DFT results

At the r2SCAN meta-GGA level, LaFeSi2 (Pnma) shows an unscreened plasma frequency of 2.27 eV, a Fermi-surface rms average of vF of 2.80 ×10⁵ m/s, a ρλ of 28.6 ×10⁻¹⁶ Ω m², a lowest plasma frequency ωp of 1.57 eV, a maximum plasma frequency of 2.91 eV and a ρ × λ (best axis) of 18.8 ×10⁻¹⁶ Ω m². At the the study of adsorption in HSE06+D4 (starting from r2SCAN's structures) level, the (141) surface of Ba2InGaO5 (Imma) shows a ΔE_F* (HSE06+D4) of -0.894 eV. According to r2SCAN meta-GGA, Li8As2Po (Immm) has a mean Bader atomic volume of lithium of 3.9 Å^3, a mean Bader atomic volume of arsenic of 50.3 Å^3 and a mean Bader atomic volume of polonium of 56.0 Å^3. At the r2SCAN meta-GGA level, SrRhCuAs2 (I-4m2) shows a mean Bader atomic volume of strontium of 18.6 Å^3, a mean Bader atomic volume of rhodium of 19.5 Å^3, a mean Bader atomic volume of copper of 13.5 Å^3 and a mean Bader atomic volume of arsenic of 22.9 Å^3. According to r2SCAN meta-GGA, Co4PdS8 (C2/m) has a NN Co–S separation of 2.18 angstrom and a NN Pd–S separation of 2.43 angstrom. At the r2SCAN meta-GGA level, AlTa4S8 (R3m) shows a ΔEf of -1.22 eV per atom. At the r2SCAN meta-GGA level, Tb2O2Se (terbium oxide selenide) (I4/mmm) shows a ΔEf of -3.36 eV per atom. At the r2SCAN meta-GGA level, HfP2 (hafnium diphosphide) (Pnma) shows a compression modulus of 137 GPa. According to r2SCAN meta-GGA, the (011) surface of syngenite K2Ca(SO4)2·H2O (terminated by H (out of H2O), with O, OH (out of H2O) and O beneath) has an outward displacement of the outermost H atoms relative to the slab centre of -0.30 angstrom. At the r2SCAN+rVV10 level, BaSe2S (P-42_1m) shows a Ba root mean square displacement (1D RMSD) at 0 K of 0.043 angstrom, a Se root mean square displacement (1D RMSD) at 0 K of 0.047 angstrom and a S root mean square displacement (1D RMSD) at 0 K of 0.058 angstrom. According to r2SCAN and r2SCAN+rVV10, In2S3 (indium sulphide) (P6_1) has a low-frequency dielectric constant of 10.1. As measured, In2S3 (I41/amd) has a static permittivity of 13.5. At the rVV10 level, Sn2Ge3SeTe4 (R3m) (-2.4% biaxial strain in the (11-20) plane) shows a wavenumber of the lowest-lying optical phonon at the Brillouin zone centre (negative if imaginary) of 28.89 cm^-1. According to r2SCAN meta-GGA, YFe4Si6 (I-42m) has a density of electronic states at εF of 0.036 per eV per atom. According to r2SCAN+rVV10 with HSE06 band edges, the trigonal Ge2As2Te5(0001)/rhombohedral Al2O3(0001) interface has an Ev(Ge2As2Te5) - Ev(Al2O3) of 1.90 eV and an Ec(Ge2As2Te5) - Ec(Al2O3) of -5.85 eV. According to PBEsol+D3(BJ), BeO (P42/mnm) (remark: doubtful: it includes the strain energy of another functional's geometry) has a ΔEf of -2.76 eV per atom. In the lab, BeO (bromellite, P63mc) shows a formation enthalpy of -145.7 kcal/mol. At the LAK level, KBaB5O9 (P21/c) shows an average volume per atom of 12.4 Å³/atom. Experimentally, KBaB5O9 (P21/c) has a volume of 12.29 Å³/atom (296 K, diffraction).